Simulation summary

Cs2HgCdCl6 [Fm-3m] was studied in r2SCAN+rVV10, where its Cs 5p orbital occupancy per atom equals 6.0, its centroid of the occupied Cs 5p PDOS (E_VBM = 0) equals -6.35 eV, its Hg 5d orbital occupancy per atom equals 10, its centroid of the occupied Hg 5d PDOS (E_VBM = 0) equals -5.50 eV, its Cd 4d orbital occupancy per atom equals 10 and its centroid of the occupied Cd 4d PDOS (E_VBM = 0) equals -7.16 eV.

CdPt2Fe [P4/mmm, tetragonal] was studied in PET-OMat-S (machine-learned potential), where its compression modulus equals 154 GPa.

ZnAu11Sr [C2/m, monoclinic] was studied in r²SCAN, where its plasma frequency equals 5.43 eV, its root-mean-square Fermi velocity equals 8.91 ×10⁵ m/s, its interconnect figure of merit ρλ equals 15.6 ×10⁻¹⁶ Ω m², its plasma frequency along the direction where it is lowest equals 4.84 eV, its max. plasma freq. equals 5.87 eV and its figure of merit ρλ along the optimal transport axis equals 13.9 ×10⁻¹⁶ Ω m².

AlRhZrMg [F-43m, cubic] was studied in r²SCAN, where its average net Bader charge per Mg atom equals 1.52 e, its average net Bader charge per Zr atom equals 1.20 e, its average net Bader charge per Rh atom equals -2.94 e and its average net Bader charge per Al atom equals 0.22 e.

Mn5B2P [I4/mcm] was studied in r²SCAN (remark: metallic, and in good metals electrons carry most of the heat), where its Pugh's ratio B/G equals 1.35, its vl equals 7.31 km/s, its transverse sound velocity equals 4.46 km/s, its average acoustic velocity equals 4.92 km/s, its Debye temperature TD equals 682 K and its minimum lattice thermal conductivity equals 2.0 W m-1 K-1.

Within GAM, SrBaSb2O4Cl2 [Amm2, orthorhombic] is found to have a compression modulus of 41 GPa.

TlZnSO4Cl [P21/c, monoclinic] was studied in r²SCAN, where its energy above the hull (EAH) equals 0.0 meV per atom, its E_coh per atom equals 3.89 eV per atom, its volumetric mass density equals 4.75 g/cm³ and its DFT+SOC formation energy equals -1.465 eV per atom.

F-43m ZnS(100) on R-3m SrCeN2(10-14) was studied in r2SCAN+rVV10 with HSE06 band edges, where its valence band offset (film relative to the substrate) equals -0.50 eV and its conduction band offset (film relative to the substrate) equals 0.93 eV.

Tm2CuB4O10 [P21/c] (at 600 K) was studied in r²SCAN, where its ω at 50% κph accumulation equals 65 cm^-1 and its ω at 90% κph accumulation equals 652 cm^-1.

Cu4Mg3S5Se2 [R3m, rhombohedral] was studied in HSE06, where its computed band-gap energy equals 0.00 eV.

TaTeSe [P21/m] was studied in r2SCAN+rVV10, where its resistivity–mean free path product along the worst axis equals 48.2 ×10⁻¹⁶ Ω m².

C7H4N4S [P21/c, monoclinic] was studied in r2SCAN+rVV10 shifted to the HSE06 gap, where its photon energy at which the direct absorption coefficient reaches 1 μm⁻¹ equals 3.72 eV, its computed offset of the absorption onset above the band gap equals 0.08 eV, its photon energy at which the direct absorption coefficient reaches 10 μm⁻¹ equals 3.78 eV, its direct-transition absorption coefficient α(589 nm) equals 0.00 per μm and its photovoltaic efficiency limit of a 0.5 μm film from direct optical transitions equals 0.5 %.

Zn2LaBaSi2 [P-3m1, trigonal] was studied in SevenNet-l3i5 (machine-learned potential) (remark: without LO-TO splitting), where its highest phonon wavenumber at q = 0 (without LO–TO splitting) equals 247 cm^-1.

MgPd3Au3 [P63/m] was studied in r²SCAN, where its electronic density of states at the Fermi level N(EF) equals 0.31 per eV per atom.

Ir3NiCa2 [R-3m, rhombohedral] was studied in r²SCAN, where its compression modulus equals 161 GPa.

Within r2SCAN+U, CrAlMgO4 spinel [Imma, orthorhombic] (calculated at 600 K) is found to have a cubic force at classical thermal amplitudes (% of harmonic) of 19, a % of heat-carrying phonon scattering from 4ph processes of 5 and an off-diagonal contribution to lattice thermal conductivity in percent of 4.

Within r²SCAN, the (110) surface of L12 Pt3Zn [Pm-3m] (ending in half a plane of PtZn over 2 Pt) is found to have a surface energy per unit area of 1.87 J/m^2.

Measurements on Rb2SnCl6 (Fm-3m) find a volume of 28.94 Å³/atom (diffraction). Within PBEsol, vacancy-ordered double perovskite Rb2SnCl6 [Fm-3m] is found to have a volume per atom of 28.4 A^3/atom.

GaGe2Sb [I-42d, tetragonal] (at p = 6 GPa) was studied in PBEsol, where its volume per atom equals 23.7 A^3/atom.

When RbBe2BO3F2 (R32) is measured, the optical gap is 8.18 eV (UV absorption edge). Within HSE06, RbBe2BO3F2 [R-3c, rhombohedral] is found to have a computed band-gap energy of 7.93 eV.

ZnBiO2F [P4mm, tetragonal] was studied in r2SCAN shifted to the HSE06 gap, where its RI (long-wavelength limit) equals 2.00, its high-frequency dielectric constant equals 3.98, its index of refraction n for 589 nm light equals 2.05, its static electronic birefringence equals 0.124, its birefringence (λ = 589 nm) equals 0.134 and its νd equals 26.

GeSnC [P2/c, monoclinic] was studied in HISS, where its computed band-gap energy equals 0.00 eV.

Within r2SCAN+U, HfNpAcO6 [P-31c, trigonal] is found to have a zz component of the O electric-field-gradient tensor in its principal axis system of 0.88 ×10²¹ V/m², a (Vxx − Vyy)/Vzz at the O site of 0.48, a magnitude of e²qQ/h at the O site of 0.543 MHz and a highest-frequency O NQR line of 0.156 MHz.

Within AM05, Zr_Al in CsCl-type AlRu (substituted fraction x = 1/16) (remark: doubtful: it includes the strain energy of another functional's geometry) is found to have a ΔE_sub of -0.12 eV.

Within r²SCAN, Sr5P9 [Fdd2, orthorhombic] is found to have an average atomic basin volume of strontium from Bader analysis of 19.6 Å3 and an average atomic basin volume of phosphorus from Bader analysis of 27.4 Å3.

A random alloy of Au0.25Fe0.75 [Im-3m] was studied in r²SCAN, where its volume per atom equals 13.5 A^3/atom.

Within r²SCAN, AuAg3Ba3 [C2/m, monoclinic] is found to have a ΔHf of -0.40 eV per atom.

Within PET-OMat-S (machine-learned potential), Zn2Ag2Ca3P4 [P-3m1, trigonal] is found to have a volume per atom of 20.6 A^3/atom.

Within r²SCAN, Ag2ZnGa [P4/mmm] is found to have a L* value of 89, an a* (CIELAB colour) of 2, a yellowness (b*) of -1 and a CIE 1976 a,b chroma of 2.

Within r2SCAN0, BiMgRbCl6 [P312, trigonal] is found to have a computed band-gap energy of 5.94 eV.

Within r2SCAN+U and HSE06, MgMn2O4 [I41/amd] is found to have a high-frequency dielectric constant of 4.08, an ionic dielectric constant of 5.99, an index of refraction (n) of 2.02, an optical birefringence of 0.242, a R (below Eg) of 0.114 and an electronic polarizability of 9.26 Å³ per formula unit.

Within PBEsol, Ga3Al3P5As [P1, triclinic] is found to have a HV (empirical estimate) of 7.186 GPa, a longitudinal sound velocity vl (polycrystalline) of 6.494 km/s, a transverse sound velocity vt of the polycrystalline aggregate of 3.699 km/s and a θD from elastic constants of 445.9 K.